Values from experiment

Researchers measured PrBi (NaCl type, Fm-3m, 8 atoms per cell, 298 K) and found that its unit cell volume is 269.6 Å³, or 33.70 Å³ per atom.

Researchers measured MgGa2O4 (H1_1 (spinel type), Fd-3m, 56 atoms per cell, diffraction) and found that its unit cell volume is 571.8 Å³, or 10.21 Å³ per atom.

When Ni3In2S2 (shandite, rhombohedral, R-3m, hexagonal axes, 21 atoms per cell, 300 K, hexagonal setting, powder XRD) is measured, the unit cell volume is 339.4 Å³, or 16.16 Å³ per atom.

Researchers measured Ca5As3 (Mn5Si3 type, P63/mcm, 16 atoms per cell, X-ray diffraction) and found that its unit cell volume is 415.4 Å³, or 25.96 Å³ per atom.

Researchers measured Ag2H4C4SO4 (P21/c, Z = 4, 296 K, diffraction) and found that its unit cell volume is 678 Å³, or 11.30 Å³ per atom.

Researchers measured C9H8N4 (P42/n, Z = 2, 130 K, diffraction) and found that its unit cell volume is 468.1 Å³, or 11.15 Å³ per atom.

When ZnAg2P2O7 (P42/mnm, 48 atoms per cell, diffraction) is measured, the unit cell volume is 629.5 Å³, or 13.11 Å³ per atom.

When CuH5C5IBrN2 (P21/c, Z = 4, 180 K, diffraction) is measured, the unit cell volume is 795.7 Å³, or 13.26 Å³ per atom.